Calculated properties

| formula | space group | system | functional | remark | result | experimental value |
|---|---|---|---|---|---|---|
| ZrW2 | Fd-3m | - | Meep, on r²SCAN | - | dense-line contrast of the mask 91.8 %; mask's best-focus shift between two pitches 8.5 nm | - |
| C14H14CoN8O2 | P2_1/c | - | HSE | - | calculated single-layer band gap 2.78 eV | - |
| Na3BiCl6 | R-3 | - | r²SCAN+rVV10 | - | average Bader volume of Na 9.3 Å³; average Bader volume of Bi 20.2 Å³; average Bader volume of Cl 35.5 Å³ | - |
| RbAsCl3F | P1 | - | AM05 | - | V/N 32.2 A^3/atom | - |
| CoNi3Si8 | Pm-3m | - | r²SCAN | - | average Bader volume of Co 13.1 Å³; average Bader volume of Ni 13.4 Å³; average Bader volume of Si 12.5 Å³ | - |
| Pr2Co14Al3 | R-3m | - | r²SCAN | 4f moments left out | maximum local moment m_max 1.84 Bohr magnetons; magnetic polarization J 0.98 T; magnitude of the spin polarisation P at the Fermi energy 56 %; magnetic energy difference ΔE = E_other − EFM (lowest-energy other order) 63 meV per magnetic atom | - |
| K2RhCl6 | Fm-3m | - | r²SCAN+rVV10 | - | calculated VBM–CBM gap 0.00 eV | - |
| LiSc2O3 | P-3m1 | at: M | r²SCAN, harmonic | - | min. optical phonon freq. at Γ (DFT-r2SCAN, neg. if imag.) 160 1/cm; highest zone-centre mode frequency from r²SCAN, neglecting LO–TO splitting 608 1/cm; lowest r2SCAN phonon frequency at zone-boundary points q = G/2 (negative if imaginary) 60 1/cm; max. imag. phonon freq. (r2SCAN, listed as negative, 0 if none) -56 1/cm; highest phonon frequency calculated with r2SCAN 616 1/cm; DFT-r2SCAN lowest phonon wavenumber at q = M (negative for an imaginary mode) 160 1/cm | - |
| Sc5Mn2C7 | Cmmm | - | r²SCAN | - | Fermi-level DOS projected onto Sc 3d orbitals (per eV per Sc atom) 0.24; Fermi-level DOS projected onto Mn 3d orbitals (per eV per Mn atom) 0.47; Fermi-level DOS projected onto C 2p orbitals (per eV per C atom) 0.088 | - |
| ZrGeO4 | Cmmm | - | HSE | - | calculated VBM–CBM gap 3.13 eV | - |
| C10H8N4O2 | P2_1/c | - | r²SCAN+rVV10 | - | V/N 9.9 A^3/atom | volume 10.57 Å³/atom (224 K, diffraction) |
| diamond cubic silicon | - | substitutional Te next to substitutional Ga | HSE | - | transition level ε(1+/0) measured from the VBM 1.07 eV; transition level ε(1+/0) measured down from the CBM 0.07 eV | - |
| MgRhAg2 | P4/mmm | - | r²SCAN | - | ε2^inter(3 eV) 12; ε2^inter(5 eV) 4.0 | - |
| Co2GaGe | P4/mmm | - | r²SCAN+SOC | - | orbital magnetic moment of cobalt with spins along c 0.024 Bohr magnetons; mL(Co) with spins along the a direction 0.024 Bohr magnetons | - |
| V3FePt12 | P4/mmm | - | r²SCAN | - | magnetic moment at the Fe site 3.62 Bohr magnetons | - |
| SrCaNi(PO4)2 | P-1 | - | r²SCAN+U | - | convex hull distance ΔE_hull 22 meV atom⁻¹; density ρ 3.86 g/cc | - |
| Zr3Co2AuAl3 | P-62m | - | r²SCAN | metallic, and in good metals electrons carry most of the heat | bulk/shear modulus ratio 1.68; longitudinal sound velocity 5.84 km s⁻¹; S-wave velocity VS 3.37 km s⁻¹; average sound velocity 3.74 km s⁻¹; ΘD 434 K; minimum phonon thermal conductivity 1.1 W/mK | - |
| CsCuTe | C2/m | - | r²SCAN+rVV10 | - | magnitude of the Cu quadrupole coupling constant 48.8 MHz; highest NQR transition frequency for Cu 24.5 MHz; electric field gradient (EFG) Vzz at tellurium nuclei -14.4 ×10²¹ V/m²; electric field gradient asymmetry η at the tellurium nucleus 0.67 | - |
| SrMg10Zn2 | Fmmm | - | r²SCAN | - | average Bader volume of Sr 22.2 Å³; average Bader volume of Mg 15.8 Å³; average Bader volume of Zn 42.1 Å³ | - |
| SrCa3Te2S2 | Cmmm | under biaxial strain of -0.75% in the (001) plane | PET-MAD-S 1.6 (machine-learned potential) | - | energy difference ΔE with respect to the unstrained lattice 0.906 meV atom⁻¹; average in-plane stress (σxx + σyy)/2 (tensile > 0) -0.698 GPa | - |
| GdSb2O4Cl | P4/mmm | - | r²SCAN | - | electron effective mass mn* (density of states) 0.30 m₀; effective conduction band density of states (300 K) 4.1e+18 cm^-3; energy of the next same-spin conduction band above the lowest conduction band 2.05 eV; mh* 0.87 m₀; valence-band density-of-states effective mass 1.6 m₀; effective DOS Nv (T = 300 K) 4.9e+19 cm^-3 | - |
| Sc3ZrSi8 | Pmm2 | - | r²SCAN | - | stiffness coefficient c44 90.9 GPa; stiffness coefficient c55 101 GPa; stiffness coefficient c66 116 GPa | - |
| V6IrSi | Pm-3 | - | r²SCAN | - | modulus of elasticity in shear 113 GPa; Young's modulus 291 GPa; negative ratio of transverse to axial strain 0.29; density ρ 8.31 g/cc; bulk modulus 230 GPa; universal anisotropy index A^U 0.08 | - |
| Al25Te2P27 | Imm2 | pair arrangement: intermediate | optPBE-vdW | doubtful | pairwise interaction energy ΔE_int (positive = repulsive) -0.246 eV | - |
| Pb2GeBr6 | P-31m | - | r²SCAN shifted to the HSE06 gap+SOC | - | calculated onset–gap separation (E_onset − E_gap) 0.37 eV; direct-transition absorption onset at α = 10 × 10⁴ cm⁻¹ 3.51 eV; absorption coefficient at 589 nm from direct transitions 0.00 per μm; photovoltaic efficiency limit of a 0.5 μm film from direct optical transitions 5.6 % | - |
| AgSbTe2 (silver antimony telluride) | R-3m | - | r²SCAN+rVV10 | - | color coordinate L* 89; a* (CIELAB colour) -2; CIELAB b* -2; C* 3 | - |
| TaPd6In | P4/mmm | - | r²SCAN | - | smallest palladium–palladium separation d_min 2.74 Å; NN Ta–Pd separation 2.74 Å; NN Pd–In separation 2.80 Å | - |
| HfZrRuCo | F-43m | - | PBEsol+DMFT | - | largest lasting magnetic moment of any d shell in the paramagnetic regime 0.645 Bohr magnetons; max. d-shell μ_inst 1.521 Bohr magnetons; quasiparticle mass enhancement 1/Z 1.892 | - |
| Sr5Ga9 | C2/m | neutral Ga vacancy (3-fold site), 42-atom cell, Sr-rich | GGA-PBEsol | - | E_f 0.95 eV | - |
| Mg3V2O8 | Cmce | neutral V vacancy, V-rich | r²SCAN | - | E_f 13.15 eV | - |
| Sc2Pd3Au4 | C2/m | (001) face, 8.0-Å-thick slab | GGA-PBEsol | - | E_vac − EF 4.82 eV | - |
| Sc6AsO12 | R-3 | - | r²SCAN | - | density ρ 4.31 g/cc | - |